crystal  symmetry  case  observed  functional  remark  result
MgHfRuCu  F$\bar{4}$3m, no. 216  -  -  PET-MAD-S 1.6 (machine-learned potential)  -  longitudinal acoustic velocity (polycrystalline average) 4.400 km s⁻¹; S-wave velocity of the polycrystalline material 2.132 km s⁻¹; θ$_{D}$ from elastic constants 285.5 K
Cs6Au2Br3Cl  C2/m  -  -  r2SCAN+rVV10  -  electron effective mass along [010] 0.54 m_e; effective electron mass along c* 0.61 m_e; conduction-band effective mass along a 0.88 m_e
CdFe$_{4}$V$_{2}$O$_{12}$  R3m, no. 160  -  -  r2SCAN+U  -  formation energy from the elements -1.86 eV/atom
SrSnO$_{3}$  Cmcm, no. 63  -  SrSnO3 (Pnma): field gradient asymmetry 0.73 (for Sr, by nuclear magnetic resonance), quadrupole coupling 31.6 MHz (for Sr, for ⁸⁷Sr, by nuclear magnetic resonance)  DFT (r2SCAN)  -  principal EFG component V$_{zz}$ at the Sr site 6.04 ×10²¹ V/m²; EFG asymmetry parameter η at the Sr site 0.49; Sr quadrupolar coupling magnitude 44.6 MHz; max. NQR freq. (Sr) 7.28 MHz; principal EFG component V$_{zz}$ at the Sn site 6.77 ×10²¹ V/m²; EFG asymmetry parameter η at the Sn site 0.42
YNi$_{5}$Sb$_{3}$  Cmcm, no. 63  -  -  DFT (r2SCAN)  -  principal EFG component V$_{zz}$ at the Y site 2.97 ×10²¹ V/m²; EFG asymmetry parameter η at the Y site 0.86
RhAuGe$_{2}$  R$\bar{3}$m, no. 166  -  -  DFT (r2SCAN)  -  real dielectric function ε$_{1}$(633 nm) 9.2; imaginary part of the dielectric function at 633 nm 19
Na2ScTiS4  P2/m  -  -  DFT (r2SCAN)  -  d$_{NN}$(Ti–S) 2.53 Å; d$_{NN}$(Sc–S) 2.58 Å; d$_{NN}$(Na–S) 2.82 Å
RbC$_{2}$N$_{2}$Br  C2/m, no. 12  biaxial ε$_{∥}$ = -0.75%, (001) plane  -  EV93  -  theoretical minimum direct energy gap 5.577 eV
Mg$_{12}$InGa$_{6}$  R$\bar{3}$, no. 148  -  -  DFT (r2SCAN)  -  real dielectric function ε$_{1}$(633 nm) -36; imaginary part of the dielectric function at 633 nm 24
Mg2La3In  C2/m  Tl substituting for In, 1 in 4  -  DFT (PBEsol)  -  average DOS within approximately ±0.4 eV of the Fermi level 0.964 states/eV per atom
Ag$_{2}$CdSiS$_{4}$  I$\bar{4}$2m, no. 121  -  -  DFT (LDA)  doubtful: it includes the strain energy of another functional's geometry  formation energy from the elements -0.51 eV/atom
Y2MgNiO6  R-3  -  -  r2SCAN+U  -  stiffness coefficient c$_{15}$ -21.7 GPa